Within PBEsol+DMFT, VRuCoGa (space group P4mm) is found to have an electronic heat capacity coefficient γ of 16.236 mJ/(mol K²).

La2Ir4Sn3Sb (space group P-4m2, #115) was studied in r2SCAN meta-GGA, where its energy above hull equals 8 meV/atom, its cohesive energy equals 5.57 eV/atom, its states at Fermi level equals 0.38 per eV per atom, its unenhanced Sommerfeld coefficient equals 9.0 mJ/(mol K²), its density equals 11.54 g/cm³ and its formation energy with spin-orbit coupling equals -0.683 eV/atom.

Zr6AlSn (space group P4/mmm, #123) was studied in r2SCAN meta-GGA, where its energy above hull equals 25 meV/atom, its cohesive energy equals 5.47 eV/atom, its states at Fermi level equals 0.80 per eV per atom, its unenhanced Sommerfeld coefficient equals 15.12 mJ/(mol K²), its density equals 6.66 g/cm³ and its formation energy with spin-orbit coupling equals -0.349 eV/atom.

D024 HfPd3 (space group P63/mmc) was studied in r2SCAN meta-GGA, where its isochoric heat capacity (50 K) equals 34.0 J/(mol K), its isochoric heat capacity (100 K) equals 71.6 J/(mol K), its isochoric heat capacity (200 K) equals 91.2 J/(mol K), its isochoric heat capacity (298 K) equals 96.0 J/(mol K), its isochoric heat capacity (600 K) equals 98.8 J/(mol K) and its isochoric heat capacity (1000 K) equals 99.6 J/(mol K).

the (1 1 0) Hf3Mn2Ag surface (space group P4/mmm, #123) (4.4 Å thick layer) was studied in PBEsol+DMFT, where its electronic heat capacity coefficient γ equals 55.314 mJ/(mol K²).

Within r2SCAN+rVV10, Re2BrCl8 (space group C2/m, #12) is found to have an energy above hull of 112 meV/atom, a cohesive energy of 3.25 eV/atom, a states at Fermi level of 0.41 per eV per atom, an unenhanced Sommerfeld coefficient of 10.7 mJ/(mol K²), a density of 4.19 g/cm³ and a formation energy with spin-orbit coupling of -0.703 eV/atom.

Within r2SCAN, harmonic, Ti4GaN2 (space group P6_3/mmc, #194) is found to have a ratio of the lowest phonon gap's upper edge to its lower (1 if there is no gap) by r2SCAN of 1.39, a zero-point energy by r2SCAN of 60.7 meV per atom and a vibrational entropy at 298 K by r2SCAN of 138.6 J/(mol K).

Within r2SCAN meta-GGA, Y5Al (space group Cmmm, #65) is found to have an energy above hull of 92 meV/atom, a cohesive energy of 4.11 eV/atom, a states at Fermi level of 1.06 per eV per atom, an unenhanced Sommerfeld coefficient of 14.94 mJ/(mol K²) and a density of 4.42 g/cm³.

Y3SiTe2 (space group Immm, #71) was studied in r2SCAN+rVV10, harmonic, at constant volume, where its harmonic heat capacity at 298 K by r2SCAN equals 142.2 J/(mol K).

Y2Os2Ge2B (space group C2/m) was studied in r2SCAN meta-GGA, where its energy above hull equals 0.0 meV/atom, its cohesive energy equals 6.21 eV/atom, its states at Fermi level equals 0.35 per eV per atom, its unenhanced Sommerfeld coefficient equals 5.74 mJ/(mol K²), its density equals 9.42 g/cm³ and its formation energy with spin-orbit coupling equals -0.715 eV/atom.

InV(PO4)2 (space group C2/m, #12) was studied in r2SCAN+U, where its vibrational entropy (50 K) equals 8 J/(mol K), its vibrational entropy (100 K) equals 38 J/(mol K), its vibrational entropy (200 K) equals 113 J/(mol K), its vibrational entropy (298 K) equals 181 J/(mol K), its vibrational entropy (600 K) equals 341 J/(mol K) and its vibrational entropy (1000 K) equals 480 J/(mol K).

Hf2TaV3C4 (space group P-3m1) was studied in PBEsol+DMFT, where its electronic heat capacity coefficient γ equals 32.45 mJ/(mol K²).

Within r2SCAN meta-GGA, BaSi2 (space group P4332) is found to have a vibrational entropy (50 K) of 11.4 J/(mol K), a vibrational entropy (100 K) of 33.0 J/(mol K), a vibrational entropy (200 K) of 70.2 J/(mol K), a vibrational entropy (298 K) of 96.3 J/(mol K), a vibrational entropy (600 K) of 146.1 J/(mol K) and a vibrational entropy (1000 K) of 183.9 J/(mol K).

Within PBEsol+DMFT, SrNi2As2 (space group I4/mmm) (+1.5% biaxial strain in the (100) plane) is found to have an electronic heat capacity coefficient γ of 7.210 mJ/(mol K²). In the lab, SrNi2As2 (I4/mmm) shows a Sommerfeld coefficient of 8.7 mJ/(mol K²) (from 0.7 to 3 K, from the heat capacity, on a single crystal).

Within r2SCAN meta-GGA, La2TiPt4Si3 (space group P-4m2, #115) is found to have an energy above hull of 28 meV/atom, a cohesive energy of 6.09 eV/atom, a states at Fermi level of 0.53 per eV per atom, an unenhanced Sommerfeld coefficient of 12.5 mJ/(mol K²), a density of 10.57 g/cm³ and a formation energy with spin-orbit coupling of -1.153 eV/atom.

Within PBEsol+DMFT, MoSn2S2Se4 (space group P3m1) is found to have an electronic heat capacity coefficient γ of 4.707 mJ/(mol K²).